MgMnV(PO₄)₂F₂ in P1 by r2SCAN+U shifted to the HSE06 gap -> calculated absorption threshold measured from the band-gap energy 0.01 eV, photon energy hν at the 10 per micron onset of direct absorption 1.80 eV, η_max of an ideal 0.5 μm thick solar cell (direct transitions only) 23.0 %
YHPo in P-6m2 by r2SCAN shifted to the HSE06 gap -> calculated absorption threshold measured from the band-gap energy 0.17 eV, photon energy hν at the 10 per micron onset of direct absorption 2.77 eV, linear absorption coefficient (direct transitions, 589 nm) 0.00 per μm, η_max of an ideal 0.5 μm thick solar cell (direct transitions only) 16.8 %
HgCdSe₂ (mercury cadmium selenide) in Pmn2₁ by r2SCAN+rVV10 -> bulk modulus divided by modulus of rigidity 3.98, vl 3.24 km/s, transverse speed of sound 1.41 km/s, Debye-averaged speed of sound 1.59 km/s, θ_Debye 154 K, minimum lattice thermal conductivity 0.36 W/mK
NbCoSi (niobium cobalt silicide) in F4̄3m, uniaxial strain ∥ [111]: +1.5% by PBEsol -> lowest zone-center optical phonon frequency (negative if imaginary) 282.9 cm-1
BiInS₃ (bismuth indium sulfide) in Pnma, (0 0 1) facet, t_film = 6.5 Å by HSE06 -> mean nearest-neighbour distance 2.529 angstrom, slab thickness d between the centres of the outermost atoms 5.404 angstrom, minimum distance between any two atoms 2.506 angstrom
Li2AmN2 in P-3m1 by HSE06 -> calculated Eg (one spin channel) 4.63 eV
Co₃Pt₈ intermetallic in C2/m by r²SCAN -> density of electronic states g(E) within roughly 0.4 eV on either side of the Fermi level 0.834 states/eV per atom, spin polarization near EF -33.10 %, maximum atom-resolved spin moment 2.215 μ_B
Heusler PrCu₂In by r²SCAN -> cell volume per atom 19.4 Å³/atom; vs experimental value: volume = 19.40 Å³/atom (diffraction)